First-principles data

1. orthorhombic K2Te3 (dipotassium tritelluride) (Pnma, No. 62): r2SCAN+rVV10 shifted to the HSE06 gap RI (long-wavelength limit) 2.93, optical dielectric constant 8.61, refractive index at a wavelength of 589 nm 4.20, long-wavelength refractive-index anisotropy 1.556, birefringence value (Δn) at λ = 589 nm 3.724, direct optical absorption onset E_onset at 1 μm⁻¹ 1.80 eV
2. trigonal Ga3InPSb3 (P3m1, No. 156): revTPSS calculated bandgap energy 0.00 eV
3. NaAcOSe (P4/nmm): r2SCAN average Bader charge of Na 0.80 e, average Bader charge of Ac 2.19 e, average Bader charge of O -1.45 e, average Bader charge of Se -1.54 e
4. triclinic Fe5VP6O24 (P1, No. 1): r2SCAN+U shifted to the HSE06 gap index of refraction at 589 nm for light polarized 56° from the c-axis 2.00, index of refraction at 49° to the b-axis for a wavelength of 589 nm 2.02, principal refractive index at 589 nm (31° from a) 2.07
5. A15 Nb3Si (Pm-3n): mBEEF density of electronic states g(E) within roughly 0.4 eV on either side of the Fermi level 1.039 states/eV per atom
6. monoclinic nickel diphosphide: PBEsol calculated smallest direct gap 0.23 eV; vs experiment: band gap 0.73 eV (optical absorption edge at room temperature)
7. cubic MgNa6H8 (Fm-3m, No. 225): r2SCAN DOS effective mass md* of the conduction band 1.2 m₀, effective density of states for electrons at T = 300 K 3.1e+19 cm⁻³, spacing of the two lowest CBs 0.41 eV, hole effective mass mh* 1.9 m₀, valence-band density-of-states effective mass 4.1 m₀, effective DOS Nv (T = 300 K) 2.1e+20 cm⁻³
8. Cs2CrI4 (I4/mmm): r2SCAN+U+rVV10 electronic density of states at the Fermi level N(EF) 0.11 per eV per atom
9. orthorhombic In6ZrHf5 (Cmmm, No. 65): r2SCAN absorption cross section per unit volume of a small sphere in water from 400 to 700 nm 14 μm²/μm³, absorption cross section per unit volume of a small sphere in water from 700 to 1350 nm 6.9 μm²/μm³
10. cubic CoSb3 (cobalt triantimonide) (Im-3, No. 204), hole-type charge carriers: HSE06+SOC peak τ-scaled power factor σS²/τ at 300 K under the constraint abs(S) ≥ 100 μV K⁻¹ 1.3 ×10¹⁰ W/(m K² s), peak τ-scaled power factor σS²/τ at 600 K under the constraint abs(S) ≥ 100 μV K⁻¹ 33 ×10¹⁰ W/(m K² s)
11. rhombohedral HfLaN2 (R-3m, No. 166): r2SCAN 300 K lattice-scattering resistivity in the basal plane 18.62 micro-ohm cm, phonon resistivity ρph parallel to c at T = 300 K 31.58 micro-ohm cm, electron-phonon coupling constant λ 0.552, electronic mean free path ℓ at 300 K 6.728 nm
12. Ba2CuGa (P21/m): r2SCAN reflectivity (450 nm) 45 %, reflectivity (550 nm) 52 %, reflectivity (633 nm) 52 %, reflectivity (650 nm) 51 %
13. monoclinic AgTe2S4 (C2/m, No. 12): r2SCAN+rVV10 normalized first moment of the occupied S 3p projected density of states about EF -3.21 eV
14. Sn5Sb4Te (Immm): r2SCAN+rVV10 number of electrons in occupied 5s states per Sn atom 1.6, normalized first moment of the occupied Sn 5s projected density of states about EF -6.84 eV, number of electrons in occupied 5p states per Sn atom 2.3, number of electrons in occupied 5s states per Sb atom 1.7, normalized first moment of the occupied Sb 5s projected density of states about EF -9.21 eV, number of electrons in occupied 5p states per Sb atom 3.3
15. Rb2TlScBr6 (R-3): r2SCAN+rVV10 shifted to the HSE06 gap direct optical absorption onset E_onset at 1 μm⁻¹ 4.01 eV, calculated absorption edge offset above Eg 0.02 eV, direct optical absorption onset E_onset at 10 μm⁻¹ 4.16 eV, α_dir(589 nm) 0.00 per μm, photovoltaic efficiency limit of a 0.5 μm film from direct optical transitions 0.0 %
16. Sc3Mg2Hf (P4/mmm): r2SCAN E_f -0.02 eV atom⁻¹
17. orthorhombic FeMn5Nb6 (Immm, No. 71): r2SCAN average Bader charge of Nb 0.73 e, average Bader charge of Mn -0.73 e, average Bader charge of Fe -0.74 e
18. Cs2PbSbH (P21/m), As substituting for Sb, 1 in 8: HSE06 calculated largest spacing between adjacent energy levels near the Fermi level 0.758 eV, calculated ε(lowest unoccupied) − ε(highest occupied) 0.758 eV
19. triclinic AgPdI3O9 (P-1, No. 2): r2SCAN K0 27 GPa
20. monoclinic Zn4Ag2Sr3 (C2/m, No. 12): r2SCAN real part of the dielectric function at 633 nm -12, imaginary dielectric function ε2(633 nm) 8.5
21. WGe (P213), -3% uniaxial strain along [111]: SevenNet-l3i5 (machine-learned potential) softest optical mode frequency at q = 0 (negative if unstable) 52.38 1/cm
22. Cs2AgPbCl6 (I4/m), neutral Ag-on-Pb antisite, 40-atom cell, from the pure elements: HSE06 (remark: doubtful: it includes the strain energy of another functional's geometry) E_form 2.66 eV
23. CsTl2Bi2Br9 (P-3m1): HSE06 calculated bandgap energy 3.06 eV
24. monoclinic Pt5Pd5Nb2 (C2/m, No. 12): r2SCAN ρλ product along the least favorable axis 26.2 ×10⁻¹⁶ Ω m²
25. rhombohedral Pb5Se4Te (R3m, No. 160): HSE06 calculated bandgap energy 1.21 eV
26. PdAg (P-6m2): WC calculated bandgap energy 0.00 eV
27. tetragonal RuCeSi3 (I4mm, No. 107): r2SCAN average Bader charge of Ce 1.52 e, average Bader charge of Ru -1.48 e, average Bader charge of Si -0.01 e
28. Cr(SO4)F (C2/c), at 600 K: r2SCAN+U cubic force at classical thermal amplitudes (% of harmonic) 19, % of heat-carrying phonon scattering from 4ph processes 32, 100 × κC/(κP + κC) 21
29. Sr2AuSi (P21/m): r2SCAN Drude plasma frequency 2.63 eV, rms Fermi velocity ⟨v_F²⟩^(1/2) 3.80 ×10⁵ m/s, electrical resistivity times electron MFP 28.3 ×10⁻¹⁶ Ω m², lowest Drude plasma frequency 1.80 eV, ħω_p (max) 3.50 eV, figure of merit ρλ along the optimal transport axis 17.1 ×10⁻¹⁶ Ω m²
30. monoclinic Cu2CaBaAsP (C2/m, No. 12): HSE06 volume 21.7 A^3/atom
31. C9H13N3O3 (P-1): r2SCAN+rVV10 CBM effective mass 6.10 m₀
32. CaBeO2 (P3121): r2SCAN net spin moment 0.00 Bohr magnetons per atom